Crystal  Space group  Case  Method  Result  expt.
Br₈NOs₂  P1̄, No. 2  -  HSE06 hybrid DFT  theoretical smallest direct gap 0.79 eV  -
FeMnMoZn  F4̄3m, No. 216  -4.5% biaxial strain parallel to (001)  vdW-DF2  orbital part of the moment on the most strongly magnetic element 0.026 μ_B  -
CoF₆Rh  C2, No. 5  -  r²SCAN+U  bulk modulus B 70 GPa  -
gamma-CuI  -  -  HSE06 hybrid DFT  theoretical smallest direct gap 2.67 eV  band gap 2.95 eV
IrNi₂  Immm, No. 71  -  r2SCAN meta-GGA  ω_p 5.46 eV; r.m.s. Fermi speed 3.97 ×10⁵ m/s; ρ_0 × λ 7.90 ×10⁻¹⁶ Ω m²; lowest free-carrier plasma energy 4.57 eV; plasma frequency along the direction where it is highest 6.73 eV; ρ × λ (best axis) 5.14 ×10⁻¹⁶ Ω m²  -
Cl₆Cs₂LiRh  P3̄m1, No. 164  -  r²SCAN+rVV10  magnitude of C_Q(Li) 0.035 MHz; maximum lithium nuclear quadrupole resonance (NQR) frequency 0.018 MHz; V_zz(Rh) 0.39 ×10²¹ V/m²; η of the EFG at Rh 0.00; V_zz(Cl) 18.5 ×10²¹ V/m²; η of the EFG at Cl 0.13  -
Ba3P3O10Cl  Pca21  -  r2SCAN meta-GGA  r2SCAN band gap before spin-orbit correction 6.02 eV  -
NpSe2Br2  C2/m  -  r²SCAN+rVV10  largest spin magnetic moment in an atom-centered sphere 3.19 μ_B  -